DFT results

crystal & symmetry & system & functional & remark & result & expt. \\
\hline
InTl$_4$F$_5$ & I4, tetragonal & - & r2SCAN & - & ⟨q$_{Bader}$⟩(Tl) 0.75 e; ⟨q$_{Bader}$⟩(In) 1.08 e; ⟨q$_{Bader}$⟩(F) -0.82 e & - \\
LiMgPdSn-type AlCoFeTi & - & temperature: 300 & HSE06 & - & lattice thermal conductivity along the most conductive direction at 300 K from the Boltzmann transport equation with HSE06 91.26 W/mK; isotropic average of κ$_l$ at 300 K in the absence of isotopic disorder (HSE06 Boltzmann transport calculation) 109.16 W/mK; 4ph share of the total scattering rate of heat-carrying phonons at 300 K (HSE06 phonon BTE) 7.0 %; Λ$_{50}$ at 300 K (phonon BTE, HSE06) 77.9 nm; a-axis lattice thermal conductivity at 300 K (BTE, HSE06) 91.26 W/mK; bb component of the lattice thermal conductivity tensor at 300 K (BTE with HSE06 force constants) 91.26 W/mK & - \\
GeVF$_5$ & C2/c, monoclinic & - & r2SCAN+U & - & abs(C$_Q$) for V 8.46 MHz; highest ν$_{NQR}$(V) 1.65 MHz & - \\
Ti$_3$NiZnMgO$_9$ & P3, trigonal & calculated at 300 K & r2SCAN+U & - & κ$_{ph}$ ∥ a 5.6 W/mK; κ$_L$,b 5.6 W/mK; lattice thermal conductivity along [001] 6.4 W/mK & - \\
cassiterite (SnO$_2$) & - & N dopant on an O site adjacent to an In dopant on a Sn site & HSE06 & In_Sn–N_O(+4) may not be converged & total magnetic moment in charge state +4 0 μ_B & - \\
CdScHf2N2 & P63/mmc & (10-12) surface & r2SCAN & - & surface energy per unit area 1.75 J m-2 & - \\
In7Sn2 & P-31m & - & r2SCAN & - & plasma frequency ω$_p$ 9.07 eV; rms Fermi velocity ⟨v_F²⟩^(1/2) 13.3 ×10⁵ m/s; ρ$_0$ × λ 8.22 ×10⁻¹⁶ Ω m²; ħω_p,min 9.01 eV; largest intraband plasma frequency 9.10 eV; resistivity–mean free path product along the best axis 8.09 ×10⁻¹⁶ Ω m² & - \\
Ga$_2$ZnLu & P4/mmm, tetragonal & - & r2SCAN+SOC & - & density of states within about 0.2 eV of the Fermi energy 0.244 states/eV per atom; average electron speed at the Fermi level 9.930 10⁵ m/s & - \\
TiHfSe$_3$Te & Pm, monoclinic & neutral missing Hf atom, supercell of 24 atoms & rVV10 & doubtful: the cell, or its vacuum, may be too small for this result & density of states within about 0.4 eV of the Fermi energy 0.384 states/eV per atom & - \\
Cu2ZnMn(AsO4)2 & Pmma & - & r2SCAN+U & - & largest atom-resolved magnetic moment 4.23 μ_B; magnetization 0.00 T; energy advantage of parallel spin alignment over the best alternative arrangement -9 meV per magnetic atom & - \\
monoclinic MgGeO$_3$(110)/rhombohedral RbLaSe$_2$(0001) & - & - & r2SCAN+rVV10 & - & work of separation per unit area 0.32 J m-2; shortest nearest-neighbor distance across the interface 2.80 Å; interfacial dipole 1.52 eV & - \\
Cu2CdSiSe2S2 & C2 & (101) surface, ending in Cu2CdSiSe2S2 over Cu2CdSiSe2S2 & r2SCAN & - & surface relaxation Δz of the outer Cu atoms (relative to the slab center, outward positive) -0.56 Å; surface relaxation Δz of the outer Cd atoms (relative to the slab center, outward positive) -0.49 Å; surface relaxation Δz of the outer Si atoms (relative to the slab center, outward positive) -0.65 Å & - \\
TaRh2 & Cmcm & -1.2% biaxial strain in the (010) plane & PBEsol & - & lowest optical phonon frequency at Γ (imaginary shown as negative) 94.98 1/cm & - \\
M'-GdTaO$_4$(11$\bar{1}$)/SiO$_2$(001) [I$\bar{4}$2d] & - & - & r2SCAN+rVV10 & - & shortest nearest-neighbor distance across the interface 1.63 Å; interfacial dipole -2.80 eV & - \\
C12H16B2CaO6 & P-1 & - & r2SCAN+rVV10 & - & m$_e$* along a 0.99 m_0; m$_e$* along b 2.7 m_0 & - \\
Tl$_2$MgTe$_4$ & R$\bar{3}$m, rhombohedral & - & BEEF-vdW & - & mean atomic volume 38.2 Å³/atom & - \\
IrRh$_3$Sr$_2$ & R$\bar{3}$m, rhombohedral & Ir-193 Moessbauer spectrometry & r2SCAN & - & isomeric shift of iridium referred to Ir metal 1.66 mm/s & - \\
Y$_4$CaSb$_5$ & Immm, orthorhombic & - & r2SCAN+rVV10 & - & wavelength of the dip in reflectivity 490 nm; dip reflectance 30 % & - \\
PbNiSe$_2$O$_6$ & Cmc2$_1$, orthorhombic & - & r2SCAN+U and HSE06 & - & largest longitudinal component of the piezoelectric stress tensor in any direction 1.38 C m⁻²; longitudinal d$_{max}$ 33.0 pC/N; maximum shear piezoelectric coefficient d 85.2 pC/N; hydrostatic piezoelectric strain coefficient (magnitude) 2.7 pC/N; effective g$_{33}$ along the optimum direction 149 mV m/N; largest squared thickness coupling factor 8.2 % & - \\
Fm-3m NaCl(100) on P-4m2 InGaAs2(001) [zincblende (100)] & - & - & r2SCAN+rVV10 with HSE06 band edges & - & valence-band edge of NaCl above that of InGaAs$_2$ -3.38 eV; conduction-band edge of NaCl above that of InGaAs$_2$ 2.74 eV & - \\
CoSbS$_3$ & Pnma, orthorhombic & interstitial H, at the allowed chemical potentials that minimize its formation energy & r2SCAN with HSE06 band edges & - & E$_{form}$ at the VBM (q = +1) 0.41 eV; E$_{form}$ at the VBM (q = 0) 1.33 eV & - \\
Hg$_2$AsO$_4$F & C2/c, monoclinic & missing O atom, frac. coords [0.14, 0.3, 0.36], Wyckoff symbol 8f & DD-RSH-CAM & further charges may be stable & charge-state transition level (2+/0) referenced to the VBM 2.81 eV; charge-state transition level (2+/0) under the CBM 0.94 eV & - \\
NiW$_2$B$_2$ & Immm, orthorhombic & - & r2SCAN + spin-orbit coupling & The undoped crystal's own electrons and holes change the coefficient by 10 μV/K or more up to 10²¹ per cm³ at 300 K, up to 10²¹ at 600 K and up to 10²¹ at 900 K, and the second set's often at heavier doping and lower temperature too. Those values hang on the overlap, and on giving electrons and holes the same relaxation time. r2SCAN can close a real gap. HSE06 gives these bands no gap & σ/τ at zero doping and T = 300 K 110 ×10¹⁸ per Ω m s; σ/τ at zero doping and T = 600 K 120 ×10¹⁸ per Ω m s; σ/τ at zero doping and T = 900 K 130 ×10¹⁸ per Ω m s & - \\
AlMn$_3$NbZr & P$\bar{3}$m1, trigonal & - & r2SCAN & - & mean atomic volume 15.8 Å³/atom & - \\
SnNb$_3$P$_6$O$_{24}$ & R3, rhombohedral & - & r2SCAN & - & stiffness matrix element C$_{11}$ 135 GPa; stiffness matrix element C$_{12}$ 35.8 GPa; stiffness matrix element C$_{13}$ 51.5 GPa; stiffness matrix element C$_{33}$ 67.1 GPa; stiffness matrix element C$_{44}$ 42.3 GPa; stiffness matrix element C$_{14}$ -8.3 GPa & - \\
ZnBaOS & Cmcm, orthorhombic & - & BEEF-vdW & - & calculated band gap 2.37 eV & band gap 3.9 eV (powder, diffuse reflectance) \\
TiRh4Zn2Sn & P4/mmm & - & HSE06 & - & calculated band gap 0.00 eV & - \\
CdZnAsBr & R3m & - & r2SCAN+rVV10 & - & CIELAB lightness 58; a* (CIELAB colour) 1; CIELAB b* -1; metric chroma C*$_{ab}$ 1 & - \\
TaNaSb$_2$O$_8$ & Cmmm, orthorhombic & - & r2SCAN & - & calculated direct band gap with SOC 2.40 eV & - \\
CuCs$_3$F$_6$ & P$\bar{1}$, triclinic & under 4 GPa pressure & PBEsol & without LO-TO splitting & maximum zone-center phonon frequency (no LO-TO splitting) 503 1/cm & - \\
ScCoTlF$_6$ & C2/m, monoclinic & - & r2SCAN+U & - & average Bader volume of Tl 34.5 Å^3; average Bader volume of Co 9.1 Å^3; average Bader volume of Sc 8.1 Å^3; average Bader volume of F 15.4 Å^3 & - \\
Ag$_3$ScAs$_2$O$_8$ & C2/m, monoclinic & - & r2SCAN & - & energy above the hull (EAH) 17 meV/atom; cohesive energy (E$_{coh}$) 4.41 eV atom⁻¹; theoretical density 5.74 g/cm^3 & - \\